DFT results

## fluorite-type LaH2 [Fm-3m], +3% biaxial strain in the (001) plane, other dimensions held
DFT-PBE results
remark: without LO-TO splitting
top optical phonon: 888 cm⁻¹

## bulk Janus 2H-MoSSe, +2% biaxial strain in the (0001) plane
rev-vdW-DF2 results
remark: without LO-TO splitting
top optical phonon: 421 cm⁻¹
measured: MoSSe (Janus 2H-type monolayer, P3m1): highest zone-centre phonon 441 cm⁻¹ (monolayer, 298 K, Raman)

## RbNaHfO3 [Cmcm]
DFT (r2SCAN) results
remark: without LO-TO splitting
top optical phonon: 725 cm⁻¹

## Sn₃CdPb₂Te₆ [P4/mmm]
MACE-MPA-0 (machine-learned potential) results
remark: without LO-TO splitting
top optical phonon: 121 cm⁻¹

## rocksalt CdO, at 2 GPa
DFT-PBEsol results
remark: without LO-TO splitting
top optical phonon: 272 cm⁻¹
measured: CdO (rocksalt, Fm-3m) at ambient pressure: highest zone-centre phonon 262 cm⁻¹ (infrared measurements)

## trigonal NbLiO₃, -0.5% uniaxial strain along [11-20]
PET-OMAD-S (machine-learned potential) results
remark: without LO-TO splitting
top optical phonon: 865 cm⁻¹
measured: unstrained NbLiO3 (R-3): highest zone-centre phonon 738 cm⁻¹ (powder, Raman scattering)

## w-AlN, +1.2% biaxial strain in the (0001) plane
DFT-PBEsol results
remark: without LO-TO splitting
top optical phonon: 705 cm⁻¹
measured: AlN (F-43m): highest zone-centre phonon 646 cm⁻¹ (film, infrared spectroscopic ellipsometry)

## Ta₂O₄ICl [Amm2]
DFT (r2SCAN) results
remark: without LO-TO splitting
top optical phonon: 834 cm⁻¹

## BaTaO2N [P4mm]
DFT (r2SCAN) results
remark: without LO-TO splitting
top optical phonon: 739 cm⁻¹

## B2 AuZn
DFT-PBEsol results
remark: without LO-TO splitting
top optical phonon: 144 cm⁻¹

## full-Heusler SnPd₂Sc
DFT (LDA) results
remark: without LO-TO splitting
top optical phonon: 215 cm⁻¹

## zinc-blende InP [F-43m], -2.25% uniaxial strain along [001]
DFT-PBEsol results
remark: without LO-TO splitting
top optical phonon: 299 cm⁻¹
measured: unstrained InP (zinc blende (B3), F-43m): highest zone-centre phonon 306.9 cm⁻¹ (confocal micro-Raman)

## zincblende ZnSe
DFT-PBE results
remark: without LO-TO splitting
top optical phonon: 196 cm⁻¹
measured: highest zone-centre phonon 205 cm⁻¹ (zinc blende, powder, 300 K, Raman scattering)

## Zn(HCO₂)₂ [Imm2]
DFT (r2SCAN) results
remark: without LO-TO splitting
top optical phonon: 3011 cm⁻¹

## MoB [Cmcm], on the lattice of NbB
PET-OMAD-S (machine-learned potential) results
remark: without LO-TO splitting
top optical phonon: 577 cm⁻¹

## ZrHfN₂ [P6̄m2]
PET-OMAD-S (machine-learned potential) results
remark: without LO-TO splitting
top optical phonon: 636 cm⁻¹

## NbW2CN2 [P-6m2]
PET-OMat-S (machine-learned potential) results
remark: without LO-TO splitting
top optical phonon: 641 cm⁻¹

## MoHfN₂ [P6̄m2]
DFT-PBEsol results
remark: without LO-TO splitting
top optical phonon: 551 cm⁻¹

## Na2AuAs [Cmcm]
r2SCAN+rVV10 results
remark: without LO-TO splitting
top optical phonon: 237 cm⁻¹

## YSc2N3 [Immm]
DFT-PBEsol results
remark: without LO-TO splitting
top optical phonon: 549 cm⁻¹

## GaLiSe₂ [I4̄2d]
DFT (LDA) results
remark: without LO-TO splitting
top optical phonon: 365 cm⁻¹

## HgTl₂GeSe₄ [I4̄2m]
r2SCAN+rVV10 results
remark: without LO-TO splitting
top optical phonon: 268 cm⁻¹

## Al₃Cu [R3̄m]
DFT-PBEsol results
remark: without LO-TO splitting
top optical phonon: 331 cm⁻¹

## PdBa₂O₃ [Immm]
DFT-PBEsol results
remark: without LO-TO splitting
top optical phonon: 540 cm⁻¹